When CuI (F-43m) is measured, the band gap is 3.0 eV (approximate). marshite (CuI) was studied in HSE03, where its calculated E_gap equals 2.43 eV.
V₃SeI₇ (P3m1) was studied in r2SCAN+rVV10, where its net magnetic moment μ equals 0.55 Bohr magnetons per atom.
Within LAK, KMgAlP₂ (I4̄m2) is found to have a density of 2.15 g/cm3 and a decomposition energy (negative if stable) of 33 meV/atom.
LiNi₃Si (R3m) was studied in r²SCAN, where its enthalpy of formation equals -0.35 eV/atom.
As measured, SrCl2 (Fm-3m) has a = 6.977 Å (diffraction) and a density of 3.052 g/cm³ (fluorite, 300 K, X-ray density). fluorite-type SrCl2 (Fm-3m) was studied in GGA-PBEsol, where its cell length a equals 6.914 Å, its density equals 3.185 g/cm3, its average nearest-neighbour interatomic distance equals 2.994 Å, its d_min(Sr–first shell) equals 2.994 Å and its d_max from Sr to its first coordination shell equals 2.994 Å.
Within GGA-PBEsol, YAuSn (P63mc) is found to have a ρλ figure of merit for c-axis transport of 117.0 10⁻¹⁶ Ω m².
KLuF₄ (Cmcm) was studied in r²SCAN, where its bulk elastic modulus equals 38 GPa.
When AgInO2 (R-3m) is measured, the smallest direct gap is 3.0 eV (3-layer polytype, powder, diffuse reflectance). 3R-AgInO₂ was studied in LAK, where its calculated smallest direct gap equals 1.595 eV.
Experimentally, LiNbO3 (R3c) has a smallest direct gap of 4.12 eV (optical absorption). Within PBE0@PBE, ilmenite-type LiNbO₃ is found to have a calculated smallest direct gap of 6.583 eV.
Pb2NH (R-3m) was studied in PET-OMAD-S (machine-learned potential), where its single-crystal elastic constant C44 equals 51.38 GPa, its Poisson's ratio from the Hill-averaged bulk and shear moduli equals 0.169, its v_L (polycrystal) equals 3.299 km/s, its polycrystalline shear wave velocity equals 2.083 km/s and its θ_D^el equals 264.4 K.
Within r²SCAN, WC-type OsB is found to have a lowest principal value of ρ_e-ph at room temperature from the r2SCAN functional of 6.40 uOhm cm, a ρ_max/ρ_min over crystal directions in r2SCAN of 2.12, an electrical resistivity due to phonon scattering at 77 K, calculated with Ziman's formula and the r2SCAN functional of 0.80 uOhm cm, a phonon-limited temperature coefficient of resistivity α (r2SCAN, 300 K) of 0.42 % per K, a r2SCAN Drude scattering time τ at room temperature of 14.6 fs and a ħω_p (r²SCAN) of 6.56 eV.
Within MACE-MPA-0 (machine-learned potential), MnSeO₄ (Cmcm) (remark: not the ground state) is found to have a G_VRH of 28.19 GPa, a Young's modulus E in the Hill approximation of 72.90 GPa, a Poisson's ratio from the Hill-averaged bulk and shear moduli of 0.293, a v_L (polycrystal) of 4.997 km/s, a polycrystalline shear wave velocity of 2.704 km/s and a θ_D^el of 371.0 K.